* BaGa$_{4}$O$_{7}$ (space group Pmn2$_{1}$), at T = 600 K: r2SCAN meta-GGA lattice thermal conductivity along the a axis within a single 100 nm grain 0.93 W/(m K), lattice thermal conductivity along the b axis within a single 100 nm grain 0.90 W/(m K), single-grain lattice thermal conductivity κ$_{l}$ (c axis, 100 nm grain) 1.0 W/(m K)
* AuCuSn2 (space group P-1), Ga substituting for Sn (site 3 of 3), 1 in 12: PET-OMat-S (machine-learned potential) (remark: doubtful) ΔE$_{sub}$ 0.1 eV
* PtC$_{8}$H$_{12}$S$_{4}$ (space group P$\bar{1}$): r2SCAN+rVV10 per-atom electron population of the occupied Pt(5d) states 8.5, barycentre of the filled part of the Pt 5d band referenced to the valence band edge E$_{v}$ -3.44 eV, per-atom electron population of the occupied C(2p) states 3.2, per-atom electron population of the occupied H(1s) states 0.6, barycentre of the filled part of the H 1s band referenced to the valence band edge E$_{v}$ -5.76 eV, per-atom electron population of the occupied S(3p) states 4.2
* CuH10As4O16 (space group P-1): r2SCAN+U+rVV10 V$_{zz}$(Cu) -17.4 ×10²¹ V/m², (V$_{xx}$ − V$_{yy}$)/V$_{zz}$ at the Cu site 0.18, magnitude of e²qQ/h at the Cu site 92.8 MHz, max. NQR freq. (Cu) 46.7 MHz
* Ni$_{5}$O$_{6}$ (space group C2/m): r2SCAN+U valence-band hole effective mass at an angle of 34° to a 0.91 m_0, m$_{h}$* (34° from c*) 3.5 m_0, hole effective mass along the b axis 3.6 m_0
* amorphous Sn45Zn21Ga20Zr14 oxide: r2SCAN with HSE06's shift (remark: a learned potential made the glass) n (λ = 633 nm) 2.046
* CdSSe (12.5% Se)/Zn$_{0.4375}$Cd$_{0.5625}$S$_{0.6875}$Te$_{0.3125}$ interface, coherently strained to (001)-oriented InP: HSE06 + SOC conduction-band edge of Zn$_{0.4375}$Cd$_{0.5625}$S$_{0.6875}$Te$_{0.3125}$ above that of CdS$_{0.875}$Se$_{0.125}$ 0.348 eV, calculated band gap of CdS$_{0.875}$Se$_{0.125}$ 1.96 eV
* Ba$_{2}$GeAs$_{2}$P$_{2}$ (space group I2$_{1}$2$_{1}$2$_{1}$), temperature: 600, carriers: electrons, doping: 19: r2SCAN's bands with HSE06's correction to the gap (with spin-orbit coupling) calculated band-gap energy (incl. SOC) 1.22 eV
* Sr$_{3}$MgPtO$_{6}$ (space group R$\bar{3}$c), (01$\bar{1}$2) face, terminated by a half-occupied layer of SrMg, with O beneath, from the bulk band edges: HSE06 hybrid DFT conduction band minimum below the vacuum level -1.2 eV
* Na1 Pu1 S4 Si1 (space group P-1, #2): r2SCAN meta-GGA magnetic moment on the plutonium atom 4.75 Bohr magnetons
* C12H12CdCl2N2O2 (space group P-1), Cd vacancy, in equilibrium with the phases into which the crystal would decompose: r2SCAN+rVV10 with HSE06 band edges (remark: further charges may be stable) formation energy in the +2 charge state with the Fermi level at the valence band maximum 2.11 eV, formation energy in the +1 charge state with the Fermi level at the valence band maximum 2.97 eV, formation energy in the 0 charge state with the Fermi level at the valence band maximum 4.03 eV, formation energy in the -1 charge state with the Fermi level at the valence band maximum 6.38 eV, formation energy in the -2 charge state with the Fermi level at the valence band maximum 8.48 eV
* Li2BeCl4 (space group Pnma): r2SCAN meta-GGA α$_{e}$ 2.86, polaron binding energy for electrons 140 meV, m*$_{pol}$ (electron) 0.90 m_0, Fröhlich polaron coupling constant for holes 5.67, effective LO phonon energy ħω_LO 47 meV
* MnGaGe (space group P4/nmm): r2SCAN meta-GGA per-atom electron population of the occupied Ge(4s) states 1.4, centroid of the occupied Ge 4s PDOS (E$_{F}$ = 0) -8.84 eV, per-atom electron population of the occupied Ge(4p) states 2.9, centroid of the occupied Ge 4p PDOS (E$_{F}$ = 0) -3.65 eV
* LaPd$_{3}$ contact on AlN(10$\bar{1}$0): r2SCAN meta-GGA specific interface energy γ$_{i}$ 1.65 J m-2
* Cs2Te (space group Pnma): HSE06+D3 net magnetic moment μ 0.0 Bohr magnetons per atom
* Ti$_{3}$CoPt$_{2}$Si$_{3}$ (space group P3m1): GGA-PBEsol atomic volume 16 A^3/atom
* CuHgF5 (space group P-1), neutral F vacancy (next to 2 Cu), 28-atom cell, from the pure elements: GGA-PBEsol ΔE$_{f}$ 1.6 eV
* C10H12Cl4MnN2 (space group P-1): r2SCAN+rVV10 density-of-states mass of conduction electrons 8.4 m_0, N$_{C}$ (300 K) 6.1e+20 cm^-3, energy difference from the first conduction band to the next with the same spin 0.01 eV, ΔE from CBM to opposite-spin CBM 0.00 eV, hole effective mass 47 m_0, hole DOS effective mass 8.7 m_0
* Ba$_{8}$Ni$_{6}$N$_{7}$ (space group C2/c): r2SCAN meta-GGA onset of opposite-spin states below the top of the valence band 0.04 eV, opposite-spin conduction band edge above the CBM 0.14 eV
* NbCo2Pt (space group P4/mmm): GGA-PBEsol (remark: without LO-TO splitting) ω$_{max}$(Γ) 245 cm⁻¹
* CuTeSeCl (space group P2$_{1}$/c): r2SCAN+rVV10 rms vibrational amplitude of copper along a single axis at T = 0 K 0.055 Å, rms vibrational amplitude of tellurium along a single axis at T = 0 K 0.042 Å, rms vibrational amplitude of selenium along a single axis at T = 0 K 0.046 Å, rms vibrational amplitude of chlorine along a single axis at T = 0 K 0.061 Å
* TiIrGe (space group Pnma), (010) face, film 3.9 angstroms in thickness: r2SCAN+rVV10 calculated band gap 0.0 eV; vs measured: bulk TiIrGe (Pnma): band gap = 0 eV (a metal, no gap)
* TlDySe2 (space group R-3m), Mg on Dy's site, in the growth that favours it most: r2SCAN+rVV10 with HSE06 band edges formation energy in the 0 charge state with the Fermi level at the valence band maximum 0.15 eV, formation energy in the -1 charge state with the Fermi level at the valence band maximum 0.16 eV
* Br2 Rb2 Se2 U1 (space group I4/mmm, #139): r2SCAN+rVV10 closest U–Se contact distance 2.75 Å, closest U–Br contact distance 2.90 Å, closest Rb–Br contact distance 3.39 Å
* KMgF$_{3}$(110)–Hf(0001) interface: r2SCAN+rVV10 interfacial distance 1.42 Å
* Hf$_{2}$NbIn (space group P4/mmm): WC (remark: doubtful: it includes the strain energy of another functional's geometry) formation energy from the elements -0.1 eV/atom
* BaPt$_{2}$SbAs (space group P2$_{1}$/m): r2SCAN meta-GGA worst-axis resistivity scaling figure of merit ρ$_{0}$ × λ 66.6 ×10⁻¹⁶ Ω m²
* LaScO$_{2}$Te (space group Cmcm): r2SCAN meta-GGA (remark: elastically unstable) elastic stiffness constant C$_{44}$ 0.6 GPa, elastic stiffness constant C$_{55}$ 64.6 GPa, elastic stiffness constant C$_{66}$ -9.7 GPa
* MgZn5S4Te2 (space group P3m1): r2SCAN meta-GGA lowest ω$_{opt}$(Γ) (< 0 if imaginary) 25.39 cm⁻¹, direction-averaged lattice contribution to the thermal conductivity at 300 K 6.077 W/(m K), κ$_{L}$ perpendicular to c at 300 K 7.176 W/(m K), Tr(κ$_{L}$)/3 at 300 K with zero isotopic mass variance 6.263 W/(m K)
* CaPbC$_{4}$N$_{4}$S$_{4}$ (space group C2): GGA-PBEsol bulk elastic modulus 30 GPa
* LaIrSb (space group P$\bar{6}$2m): r2SCAN meta-GGA interband ε$_{2}$ at 3 eV 20, interband ε$_{2}$ at 5 eV 14
* CaLaMg$_{2}$Sn$_{2}$ (space group P$\bar{3}$m1): r2SCAN meta-GGA orbital-resolved DOS at E$_{F}$ for Ca 3d (eV⁻¹ per Ca atom) 0.36, orbital-resolved DOS at E$_{F}$ for La 5d (eV⁻¹ per La atom) 1.03, orbital-resolved DOS at E$_{F}$ for La 4f (eV⁻¹ per La atom) 0.071, orbital-resolved DOS at E$_{F}$ for Sn 5s (eV⁻¹ per Sn atom) 0.012, orbital-resolved DOS at E$_{F}$ for Sn 5p (eV⁻¹ per Sn atom) 0.12